DFT results

Formula, Symmetry, System, observed, Functional, Volume [Å³ per atom]
RuSnPb, Ima2, -, -, DFT (r2SCAN), 21
MgGa₂Se₂Te₂, C2, (100)-plane biaxial strain: +2%, -, MACE-MPA-0 (machine-learned potential), 30
GeSbTe₃, R3m, -, -, r2SCAN+rVV10, 30
CsCl₃, R3̄m, -, -, MACE-MPA-0+D3(BJ) (machine-learned potential), 49
CuMgRhF₆, P4₂nm, -, -, DFT (r2SCAN), 12
K₂Li₂NpS₄, C2/m, -, -, DFT (r2SCAN), 23
Sr2PbSnSe4, P2/m, -, -, r2SCAN+rVV10, 29
Li₂CdSnTe₂Se₂, Fmm2, -, -, DFT-LDA, 28
Ra₂HgO₂I₂, C2/m, -, -, r2SCAN+rVV10, 31
Hg₅S₂Se₂Te, R3m, -, -, DFT (r2SCAN), 29
MnCu, P4/mmm, -, -, DFT (r2SCAN), 13
Ir₃Co, Pm3̄m, -, -, PET-OMat-S (machine-learned potential), 14
NiGe, P213, +2% uniaxial strain along [111], unstrained NiGe (Pnma): volume 13.40 Å³/atom (diffraction), DFT (PBEsol), 13
BaMg₂CrN₄, Pmn2₁, -, -, DFT (r2SCAN), 14
RuAg6Pd2, Immm, -, -, DFT (PBEsol), 16
Ti₆SiSn₂, P6̄2m, -, -, HSE12s, 18